Calculated properties

Formula  Symmetry  Functional  Remark  Result  lab value
La2FeSb4  P-4m2  r2SCAN  -  maximum magnetic moment on an individual atom 2.84 μB; μ_0M_s 0.00 T; abs(P(E_F)) 0.0 %; energy gain of the FM state over the most stable alternative spin configuration -173 meV per magnetic atom  -
Ba2CrRuO6  P-3m1  r²SCAN+U  -  maximum magnetic moment on an individual atom 2.14 μB; μ_0M_s 0.00 T; energy gain of the FM state over the most stable alternative spin configuration -241 meV per magnetic atom  -
Mn2FeAsO8  Cmmm  r²SCAN+U  -  maximum magnetic moment on an individual atom 3.95 μB; μ_0M_s 0.00 T; energy gain of the FM state over the most stable alternative spin configuration -27 meV per magnetic atom  -
LiCrGeO4  P-4m2  r²SCAN+U  -  maximum magnetic moment on an individual atom 2.38 μB; μ_0M_s 0.00 T; energy gain of the FM state over the most stable alternative spin configuration -32 meV per magnetic atom  -
Tc2GaC  P6_3/mmc  r2SCAN  -  maximum magnetic moment on an individual atom 0.54 μB; μ_0M_s 0.35 T; abs(P(E_F)) 12 %; energy gain of the FM state over the most stable alternative spin configuration 21 meV per magnetic atom  -
MnScZrF9  P3m1  PBEsol  -  maximum magnetic moment on an individual atom 4.10 μB; μ_0M_s 0.00 T; energy gain of the FM state over the most stable alternative spin configuration -1 meV per magnetic atom  -
Fe2NiP  I-4  r2SCAN  -  maximum magnetic moment on an individual atom 2.71 μB; μ_0M_s 1.26 T; abs(P(E_F)) 48 %  -
orthorhombic barium vanadium sulfide  Cmc2_1  r2SCAN  the magnetic order is undecided  maximum magnetic moment on an individual atom 0.89 μB; μ_0M_s 0.00 T; energy gain of the FM state over the most stable alternative spin configuration -1 meV per magnetic atom  -
Eu2HfO4  P21/c  PBE  -  maximum magnetic moment on an individual atom 6.58 μB; μ_0M_s 1.52 T; energy gain of the FM state over the most stable alternative spin configuration 2 meV per magnetic atom  -
vanadium monoxide  Cmcm  r2SCAN  -  maximum magnetic moment on an individual atom 1.97 μB; μ_0M_s 0.00 T; energy gain of the FM state over the most stable alternative spin configuration -501 meV per magnetic atom  -
Li2FeIO6  R-3  r²SCAN+U  -  maximum magnetic moment on an individual atom 4.02 μB; μ_0M_s 0.00 T; energy gain of the FM state over the most stable alternative spin configuration -27 meV per magnetic atom  -
YMgSi  P-62m  r2SCAN  -  maximum magnetic moment on an individual atom 0.25 μB; μ_0M_s 0.16 T; abs(P(E_F)) 6 %; energy gain of the FM state over the most stable alternative spin configuration 31 meV per magnetic atom  -
K2CoMnF6  P4/mmm  r²SCAN+U  -  maximum magnetic moment on an individual atom 4.19 μB; μ_0M_s 0.00 T; energy gain of the FM state over the most stable alternative spin configuration -44 meV per magnetic atom  -
GdNiAs  P63/mmc  r2SCAN  -  maximum magnetic moment on an individual atom 7.10 μB; μ_0M_s 1.51 T; abs(P(E_F)) 37 %; energy gain of the FM state over the most stable alternative spin configuration 18 meV per magnetic atom  -
LiCrSiO4  Cmcm  r²SCAN+U  -  maximum magnetic moment on an individual atom 2.42 μB; μ_0M_s 0.00 T; energy gain of the FM state over the most stable alternative spin configuration -13 meV per magnetic atom  -
Fe7O10  P-1  r²SCAN+U  the magnetic order is undecided  maximum magnetic moment on an individual atom 3.87 μB; μ_0M_s 0.40 T; energy gain of the FM state over the most stable alternative spin configuration -191 meV per magnetic atom  -
Li2CrO3  Cmcm  r²SCAN+U  -  maximum magnetic moment on an individual atom 1.55 μB; μ_0M_s 0.00 T; energy gain of the FM state over the most stable alternative spin configuration -2.4 meV per magnetic atom  -
NiFe2O2F4  P42/mnm  r²SCAN+U  -  maximum magnetic moment on an individual atom 3.91 μB; μ_0M_s 0.00 T; energy gain of the FM state over the most stable alternative spin configuration -76 meV per magnetic atom  -
Rb2NaIrO5  Fmm2  r2SCAN  -  maximum magnetic moment on an individual atom 0.59 μB; μ_0M_s 0.00 T; energy gain of the FM state over the most stable alternative spin configuration -15.7 meV per magnetic atom  -
CoVO3F  Pc  r²SCAN+U  -  maximum magnetic moment on an individual atom 2.58 μB; μ_0M_s 0.00 T; energy gain of the FM state over the most stable alternative spin configuration -2 meV per magnetic atom  -
RuOF3  C2  r2SCAN  -  maximum magnetic moment on an individual atom 1.16 μB; μ_0M_s 0.00 T; energy gain of the FM state over the most stable alternative spin configuration -184 meV per magnetic atom  -
K2Mn2SbP  P4mm  r2SCAN  -  maximum magnetic moment on an individual atom 4.05 μB; μ_0M_s 0.00 T; energy gain of the FM state over the most stable alternative spin configuration -348 meV per magnetic atom  -
NdTiGe  P4/nmm  r2SCAN  4f moments left out  maximum magnetic moment on an individual atom 0.81 μB; μ_0M_s 0.29 T; abs(P(E_F)) 23 %; energy gain of the FM state over the most stable alternative spin configuration 56 meV per magnetic atom  ordered moment = 2.48 μB (for Nd, 2 K, neutron powder diffraction)
MgMn4BeAs4  I-42m  r2SCAN  -  maximum magnetic moment on an individual atom 3.95 μB; μ_0M_s 0.00 T; energy gain of the FM state over the most stable alternative spin configuration -465 meV per magnetic atom  -
Gd3Mg2Au5  R-3m  PBE  -  maximum magnetic moment on an individual atom 6.98 μB; μ_0M_s 0.00 T; abs(P(E_F)) 0.0 %; energy gain of the FM state over the most stable alternative spin configuration -3 meV per magnetic atom  -
PrCo4B  P6/mmm  PBE  4f moments left out  maximum magnetic moment on an individual atom 1.69 μB; μ_0M_s 0.54 T; abs(P(E_F)) 70 %; energy gain of the FM state over the most stable alternative spin configuration 24 meV per magnetic atom  saturation moment per atom = 0.85 μB (CeCo4B type)
cubic thallium manganese chloride  -  r²SCAN+rVV10  -  maximum magnetic moment on an individual atom 4.34 μB; μ_0M_s 0.00 T; energy gain of the FM state over the most stable alternative spin configuration -83 meV per magnetic atom  TlMnCl3 (phase not stated): ordered moment = 4.7 μB (for Mn, 4.2 K, neutron diffraction)
Co3MnO6  R3  PBE  -  maximum magnetic moment on an individual atom 2.11 μB; μ_0M_s 0.26 T; abs(P(E_F)) 99 %; energy gain of the FM state over the most stable alternative spin configuration 127.9 meV per magnetic atom  -
Yb3AlN  Pm-3m  r2SCAN  the magnetic order is undecided  maximum magnetic moment on an individual atom 0.44 μB; μ_0M_s 0.00 T; abs(P(E_F)) 0.0 %; energy gain of the FM state over the most stable alternative spin configuration -3 meV per magnetic atom  -
LiCo3CrS5  R-3m  r2SCAN  -  maximum magnetic moment on an individual atom 2.75 μB; energy gain of the FM state over the most stable alternative spin configuration -116.7 meV per magnetic atom  -
Pb2MnReO6  R3m  r²SCAN+rVV10  -  maximum magnetic moment on an individual atom 3.95 μB; μ_0M_s 0.36 T; abs(P(E_F)) 100 %; energy gain of the FM state over the most stable alternative spin configuration 37 meV per magnetic atom  -
TiAl3-type VPt3  -  r2SCAN  -  maximum magnetic moment on an individual atom 1.36 μB; μ_0M_s 0.00 T; abs(P(E_F)) 0.0 %; energy gain of the FM state over the most stable alternative spin configuration -21 meV per magnetic atom  saturation moment per atom = 0.025 μB (4.2 K, high-field magnetization to 150 kOe); VPt3 (phase not stated): ordered moment = 1 μB (for V, 1.7 K, atomically ordered)